Q: What does r2SCAN meta-GGA give for ScMnGe in Pnma (remark: not the ground state)?
A: The volume per atom is 17.6 A^3/atom.

Task: estimate the r2SCAN meta-GGA result for orthorhombic Ge₃MoN₄ in Pmc2₁, #26.
Answer: volume per atom 12.7 A^3/atom

Task: estimate the r2SCAN meta-GGA result for orthorhombic Ca₂Rh₄Sn₃ in Cmce, #64.
Answer: volume per atom 19.7 A^3/atom

Task: estimate the r2SCAN+rVV10 result for tetragonal AgAlIn₂Sb₂Te₂ in P-4m2, #115.
Answer: volume per atom 32.6 A^3/atom

Task: estimate the r2SCAN meta-GGA result for La3Ga5GeO14 in P321.
Answer: volume per atom 12.9 A^3/atom

Task: estimate the DFT (PBEsol) result for tetragonal Ni₃Pd in I4/mmm, #139 (magnetic ordering: ferromagnetic).
Answer: volume per atom 11.5 A^3/atom

Task: estimate the r2SCAN meta-GGA result for monoclinic Ni₁₅O₂₄Ti₄ in Cm, #8.
Answer: volume per atom 10.0 A^3/atom

Q: What does r2SCAN+rVV10 give for TiVO4 in Pmc21?
A: The volume per atom is 10.8 A^3/atom.

Task: estimate the MACE-MPA-0 (machine-learned potential) result for monoclinic Co₂Ir₃NiW₂ in Pm, #6.
Answer: volume per atom 13.4 A^3/atom

Task: estimate the DFT (PBEsol) result for rhombohedral Al₃AsInSb₃ in R3m, #160.
Answer: volume per atom 28.9 A^3/atom

Task: estimate the r2SCAN meta-GGA result for orthorhombic Ga₅InN₆ in Pmc2₁, #26.
Answer: volume per atom 12.0 A^3/atom

Q: What does r2SCAN+D3(BJ) give for trigonal S₂Se₄TaTe₂W₃ in P3m1, #156 (P3m1 ordering, 0% unlike pairs)?
A: The volume per atom is 21.3 A^3/atom.

Task: estimate the r2SCAN+U result for monoclinic O₄TiV₂ in C2/m, #12.
Answer: volume per atom 10.6 A^3/atom

Q: What does r2SCAN+rVV10 give for monoclinic AsSe₂ in C2, #5?
A: The volume per atom is 26.7 A^3/atom.

Task: estimate the r2SCAN+rVV10 result for InSn3Cl7 in C2/m.
Answer: volume per atom 27.8 A^3/atom

Task: estimate the SevenNet-l3i5 (machine-learned potential) result for WP2 in C2/m.
Answer: volume per atom 14.8 A^3/atom
Experimentally, WP2 (C2/m) has a volume of 14.60 Å³/atom (diffraction).